Computed values

With DFT (r2SCAN), we obtain for PbMgF$_{6}$ (R$\bar{3}$, rhombohedral) an electronic permittivity of 2.30, an ionic permittivity of 3.58, a refractive index of 1.52, a birefringence of 0.008, a reflectance below the gap of 0.042 and an electronic polarisability of 7.93 Å³ per formula unit.
With r2SCAN+rVV10, we obtain for cubic vanadium nitride (100)/cubic zirconia(110) a shortest distance across of 1.86 Å and an interface dipole of 0.98 eV.
Calculations on a defect pair of antisite N on the B sublattice and antisite N on the B sublattice in h-BN with hybrid DFT (HSE06) yield a net spin moment (charge +2) of 0 μB, a net spin moment (charge +1) of 1 μB and a net spin moment (charge 0) of 0 μB.
With r2SCAN+D3(BJ), we obtain for SnPtS$_{2}$Se$_{2}$ (P3m1, trigonal) a lowest optical phonon at the zone centre (negative if imaginary) of 25.91 cm⁻¹.
With r2SCAN+rVV10 shifted to the HSE06 gap, we obtain for RbNa$_{2}$AsS$_{4}$ (I$\bar{4}$2m, tetragonal) a refractive index at 589 nm (across c) of 2.04 and a refractive index at 589 nm (along c) of 2.01.
Calculations on YCuGa$_{3}$ (I4mm, tetragonal) with DFT (r2SCAN) yield a unscreened plasma energy of free electrons of 4.79 eV, a least unscreened plasma energy over polarisations of 3.59 eV, a lowest plasmon of 14.19 eV, a sunlight absorbed by an opaque piece of 39 %, a daylight through a 10 nm film of 15 % and a width of hyperbolic range of 0.00 eV.
Calculations on RbTlAl$_{2}$Br$_{8}$ (R$\bar{3}$, rhombohedral) with r2SCAN+rVV10 yield a nearest neighbours (Al–Br) of 2.30 Å, a nearest neighbours (Tl–Br) of 3.34 Å and a nearest neighbours (Rb–Br) of 3.63 Å.
With hybrid DFT (HSE06), we obtain for Mn7YO12 (Im-3) a calculated band gap of 0.00 eV.
Calculations on C$_{26}$H$_{36}$Al$_{2}$Cl$_{6}$N$_{2}$ (P$\bar{1}$, triclinic) with r2SCAN+rVV10 yield an energy above hull of 120 meV/atom, a cohesive energy of 4.59 eV/atom and a density of 1.46 g/cm³.
Calculations on a (11$\bar{2}$0)-oriented LaAuGe surface (P$\bar{6}$m2, hexagonal) (slab thickness = 8.8 Å) with r2SCAN+SOC yield a work function of 3.58 eV.
With hybrid DFT (HSE06), we obtain for Ta$_{3}$V$_{3}$N$_{10}$ (Amm2, orthorhombic) a calculated smallest direct gap of 1.365 eV.
With DFT (r2SCAN), we obtain for Sr$_{2}$PtAg$_{2}$ (Cmcm, orthorhombic) a width of hyperbolic range of 0.00 eV and a mean interband ε2 from 800 to 2500 nm of 21.
With DFT (r2SCAN), we obtain for Ti$_{2}$CrCoRh$_{2}$Al$_{2}$ (P$\bar{4}$m2, tetragonal) a field gradient Vzz (Al) of -0.37 ×10²¹ V/m², a field gradient's asymmetry (Al) of 0.63, a quadrupole coupling size (Al) of 1.33 MHz and a highest NQR line (Al) of 0.373 MHz.
With DFT (r2SCAN), we obtain for NaBaZrF7 (Pnma) (at 300 K) a frequency below which heat is carried in 100 nm grains (50%) of 52 cm-1 and a frequency below which heat is carried in 100 nm grains (90%) of 399 cm-1.
Calculations on La2NbPt3Ge4 (P-4m2) with DFT (r2SCAN) yield an electrons per atom (filled shells, Pt 5d) of 8.9, a band centre from the Fermi level (filled shells, Pt 5d) of -3.95 eV, an electrons per atom (filled shells, Ge 4s) of 1.4, a band centre from the Fermi level (filled shells, Ge 4s) of -9.12 eV, an electrons per atom (filled shells, Ge 4p) of 2.8 and a band centre from the Fermi level (filled shells, Ge 4p) of -3.51 eV.
Calculations on BaNd2CoS5 (I4/mcm) with DFT (r2SCAN) yield a volume of 23.3 Å³/atom. Experiment gives BaNd2CoS5 (I4/mcm) a volume of 22.99 Å³/atom (diffraction).
With DFT (PBEsol), we obtain for Rb5Al4Si4 (Cmmm) a calculated band gap of 0.00 eV.
Calculations on LaPdGa$_{3}$ (I$\bar{4}$m2, tetragonal) with DFT (r2SCAN) yield a mean Bader charge (La) of 1.51 e, a mean Bader charge (Pd) of -0.86 e and a mean Bader charge (Ga) of -0.21 e.
With hybrid DFT (HSE06), we obtain for Ti$_{3}$NbCN$_{3}$ (P4mm, tetragonal) a density of states within about 0.2 eV of the Fermi level of 0.302 states/eV per atom.
Calculations on SrPt$_{2}$GeSi (P4/nmm, tetragonal) with DFT (r2SCAN) (remark: metallic, and in good metals electrons carry most of the heat) yield a bulk over shear modulus of 3.57, a longitudinal sound speed of 3.91 km/s, a transverse sound speed of 1.77 km/s, a mean sound speed of 1.99 km/s, a Debye temperature of 222 K and a minimum lattice thermal conductivity of 0.58 W/(m K).
With vdW-DF-C09, we obtain for Cd4SSeTe2 (I-42m) an energy of formation of -0.44 eV/atom.
With DFT (r2SCAN), we obtain for La2Ag2O2TeS (P4mm) an energy above hull of 39 meV/atom, a cohesive energy of 5.23 eV/atom, a density of 6.91 g/cm³ and a formation energy with spin-orbit coupling of -2.160 eV/atom.
Calculations on MnNi$_{2}$Au (P4/mmm, tetragonal) with DFT (r2SCAN) yield an interband ε2 (3 eV) of 16 and an interband ε2 (5 eV) of 5.0.
With DFT (r2SCAN), we obtain for SrAg$_{4}$In$_{2}$Al (R$\bar{3}$m, rhombohedral) a colour CIELAB (L*) of 85, a colour CIELAB (a*) of 2, a colour CIELAB (b*) of -1 and a colour CIELAB (C*) of 2.
Calculations on BaBi2Al4O12 (I4/m) (at 300 K) with DFT (r2SCAN) yield a lattice thermal conductivity within one 100 nm grain (a) of 3.0 W/(m K), a lattice thermal conductivity within one 100 nm grain (b) of 3.0 W/(m K) and a lattice thermal conductivity within one 100 nm grain (c) of 4.0 W/(m K).
Calculations on Y$_{2}$MgCu$_{2}$ (P4/mbm, tetragonal) with DFT (r2SCAN) yield a volume of 21.6 Å³/atom. As measured, it has a volume of 21.76 Å³/atom (diffraction).
Calculations on B2 ErMg(100) deposited on orthorhombic AlGaN$_{2}$(100) [wurtzite (11-20)] with r2SCAN+rVV10 with HSE06 band edges (remark: this method failed a lab check: a barrier's change between two metals on one substrate; 4f levels left out) yield an electron barrier of 2.00 eV and a hole barrier of 2.39 eV.
With DFT (r2SCAN), we obtain for CoAsS (Pmn2$_{1}$, orthorhombic) an energy of formation of -0.48 eV/atom.
Calculations on SnSiC (P$\bar{3}$m1, trigonal) with DFT (PBEsol) yield an elastic constant C33 of 229.1 GPa, an elastic constant C44 of 23.41 GPa, a Poisson's ratio (Hill average) of 0.295, a longitudinal speed of sound in a polycrystal of 5.642 km/s, a transverse speed of sound in a polycrystal of 3.044 km/s and an elastic Debye temperature of 388.4 K.
With HSE06 + spin-orbit coupling, we obtain for hole-type charge carriers in AlSiCN (P3m1, trigonal) a Seebeck coefficient at 600 K (doping 1e+18 per cm³) of 688 μV/K, a Seebeck coefficient at 600 K (doping 1e+19 per cm³) of 490 μV/K, a Seebeck coefficient at 600 K (doping 1e+20 per cm³) of 295 μV/K and a Seebeck coefficient at 600 K (doping 1e+21 per cm³) of 118 μV/K.
Calculations on La$_{2}$CdZnP$_{2}$O$_{2}$ (P$\bar{4}$m2, tetragonal) with DFT (PBEsol) yield an elastic Debye temperature of 319.4 K.
Calculations on SrBi$_{15}$Ti$_{12}$O$_{48}$ (P1, triclinic) with DFT (r2SCAN) yield an energy of formation of -2.33 eV/atom.